| crystal | space group | system | theory | remark | result | measured |
|---|---|---|---|---|---|---|
| Ni4B3 on BP(110) | - | - | r²SCAN with HSE06 band edges | this method failed its lab check | electron barrier 1.27 eV; hole barrier 0.68 eV | - |
| Mn3Fe | P4/mmm | - | DFT (r2SCAN) | - | log moment slope with log volume 0.68; hydrostatic bulk modulus 89.9 GPa | - |
| Rb₂NaAl₂P₃O₁₂ | P2₁/c, No. 14 | - | DFT (r2SCAN) | - | energy above hull 0.0 meV/atom; cohesive energy 5.42 eV/atom; density 3.14 g/cm³ | - |
| Hf₂MnCaSe₆ | P312, No. 149 | - | DFT (r2SCAN) | - | density 5.73 g/cm³; cohesive energy 4.86 eV/atom | - |
| α-mercury(II) sulfide | - | - | DFT (r2SCAN) | - | Frohlich binding (hole) 44 meV; Frohlich binding (electron) 30 meV | - |
| barium cobalt niobate (Ba₃CoNb₂O₉) | P3̄m1, No. 164 | [0001], [112̄0] shear strain component = +2.25% | GAM | - | density of states within about 0.4 eV of the Fermi level 0.231 states/eV per atom; spin polarisation near the Fermi level -99.99 %; largest spin moment on one atom 2.623 μB | unstrained Ba3CoNb2O9 (P-3m1): ordered moment = 1.02 μB (for Co, 0.244 K, neutron powder diffraction) |
| InLiRb₂P₂ | Ibam, No. 72 | - | r²SCAN+rVV10 | - | electron mass (along c) 0.22 m_e; electron mass (along b) 0.24 m_e; electron mass (along a) 0.24 m_e | - |
| Pt₂ZrMgSb₂ | I4̄2d, No. 122 | - | r²SCAN + spin-orbit coupling | The undoped crystal's own electrons and holes change the coefficient by 10 μV/K or more up to 10¹⁹ per cm³ at 600 K and up to 10¹⁹ at 900 K, and the second set's often at heavier doping and lower temperature too. Those values hang on the gap, and on giving electrons and holes the same relaxation time. HSE06 gives these bands a gap of 0.46 eV | undoped Seebeck coefficient (300 K) -100 μV/K; undoped Seebeck coefficient (600 K) -17 μV/K; undoped Seebeck coefficient (900 K) 46 μV/K | - |
| CoFe₂V₃P₆O₂₄ | P1, No. 1 | - | r²SCAN+U | - | energy above hull 41 meV/atom; density 3.44 g/cm³ | - |
| AmCs₃O₂Cl₄ | C2/c, No. 15 | - | r²SCAN+rVV10 | - | calculated least direct gap 1.23 eV; calculated band gap with spin-orbit coupling 0.95 eV | - |
| ordered Mg₀.₅Cd₀.₅Se₀.₅S₀.₅ | R3m, No. 160 | mobile holes (h⁺) | r²SCAN + spin-orbit coupling | - | highest power factor over relaxation time (300 K) 5.6 ×10¹⁰ W/(m K² s); highest power factor over relaxation time (600 K) 18 ×10¹⁰ W/(m K² s); highest power factor over relaxation time (900 K) 33 ×10¹⁰ W/(m K² s) | - |
| Sr₃GeO | Pm3̄m, No. 221 | keeping the Ca₃GeO lattice | SevenNet-0 (machine-learned potential) | - | lowest optical phonon at the zone centre (negative if imaginary) 63.33 cm⁻¹ | - |
| CuAgI₂ | Pmn2₁, No. 31 | - | r²SCAN+rVV10 shifted to the HSE06 gap | - | calculated onset above band gap 0.04 eV; onset of direct absorption at 10 per μm 3.94 eV; direct absorption at 589 nm 0.00 per μm; efficiency of an ideal solar cell 0.5 μm thick by direct absorption 12.6 % | - |
| film of trigonal PtS₂(0001) on rhombohedral KPrTe₂(0001) | - | - | r²SCAN+rVV10 | - | work of separation 0.30 J/m²; shortest distance across 3.16 Å; interface dipole 2.55 eV | - |
| Ta₃S₂ | Aem2, No. 39 | at T = 600 K | DFT (r2SCAN) | - | median speed (heat carriers along the best direction) 1.7 km/s; median lifetime (heat carriers along the best direction) 15 ps | - |
| palladium monoselenide (PdSe) | R3m, No. 160 | - | hybrid DFT (HSE06) | - | calculated band gap 0.00 eV | PdSe (B34, P42/m): band gap = 0.2 eV (polycrystal, thermal gap, n-type) |
| InPt₂Y | P6₃/mmc, No. 194 | - | DFT (r2SCAN) | - | plasma frequency 4.81 eV; rms Fermi velocity 5.56 ×10⁵ m/s; resistivity times mean free path 13.4 ×10⁻¹⁶ Ω m²; lowest plasma frequency 4.29 eV; highest plasma frequency 5.05 eV; resistivity times mean free path along best axis 12.2 ×10⁻¹⁶ Ω m² | - |
| Os₃Ba₂RbO₁₂ | R3̄m, No. 166 | - | DFT (r2SCAN) | - | net spin moment (with spin-orbit coupling) 1.00 μB per formula unit | - |
| WMnLaSrO₆ | I4̄, No. 82 | - | r²SCAN+U | - | distance to the next valence band of its spin 0.55 eV | - |
| VYO₃ | P6₃cm, No. 185 | - | r²SCAN+U | - | highest phonon frequency 758 cm-1; mean phonon frequency 340 cm-1; Debye temperature of the mean phonon frequency 653 K; widest phonon gap 0 cm-1; zero point energy 63.3 meV/atom; isochoric specific heat at 298 K 0.523 J/(g K) | - |
| FeBiCaO₄ | I4mm, No. 107 | - | r²SCAN+U | - | formation energy -1.96 eV per atom | - |
| GaNi₇P₂ | I4/mmm, No. 139 | - | DFT (r2SCAN) | - | interband ε2 (0.5 eV) 48; interband ε2 (0.75 eV) 42; interband ε2 (1 eV) 51; interband ε2 (1.25 eV) 45; interband ε2 (1.5 eV) 31; interband ε2 (2 eV) 18 | - |
| SrCePuN3 | P21/m | - | DFT (r2SCAN) | - | sizes of spin moments (with spin-orbit coupling, Ce) 0.27 μB; sizes of spin moments (with spin-orbit coupling, Pu) 3.82 μB; sizes of spin moments (with spin-orbit coupling, N) 0.10 μB; net spin moment (with spin-orbit coupling) 4.84 μB per formula unit | - |
| SiGe with an a-Hf₀.₈Si₀.₂O₂ overlayer | - | - | r²SCAN with hybrid band edges | a learned potential made the glass; this method failed its lab check | electron barrier 2.363 eV; hole barrier 3.356 eV | - |
| Cs₂CuCmCl₆ | Fm3̄m, No. 225 | - | r²SCAN+rVV10 shifted to the HSE06 gap | - | refractive index at long wavelengths 1.76; electronic permittivity 3.11; refractive index at 589 nm 1.79; Abbe number 41; onset of direct absorption at 1 per μm 4.51 eV; calculated onset above band gap 0.27 eV | - |
| W₂SrO₆ | C2/m, No. 12 | - | hybrid DFT (HSE06) | - | static dielectric constant 12.6 | - |
| amorphous Se-Sb (31 at.% Sb, balance Se) | - | - | r²SCAN+rVV10 | - | formation energy -0.116 eV/atom | - |
| PtScH | P4/mmm, No. 123 | - | DFT (PBEsol) | - | shear modulus 44 GPa; Young's modulus 118 GPa | - |
| Ru₂Pu₂CP₂ | C2/m, No. 12 | - | DFT (r2SCAN) | - | states at the Fermi level per eV per atom of its element (Pu 6d) 0.25; states at the Fermi level per eV per atom of its element (Pu 5f) 1.27; states at the Fermi level per eV per atom of its element (Ru 4d) 0.31; states at the Fermi level per eV per atom of its element (C 2p) 0.12; states at the Fermi level per eV per atom of its element (P 3p) 0.13 | - |
| BiGa₂AlB₄O₁₂ | C2, No. 5 | - | DFT (r2SCAN) | - | magnetic moment 0.00 μB per atom | - |
| NiAs-type molybdenum mononitride | - | - | DFT (r2SCAN) | - | strongest Raman line 525 cm-1 | - |
| Na2N2C2SO | Pm | - | MACE-MPA-0+D3(BJ) (machine-learned potential) | - | lowest optical phonon at the zone centre (negative if imaginary) 63.66 cm⁻¹ | - |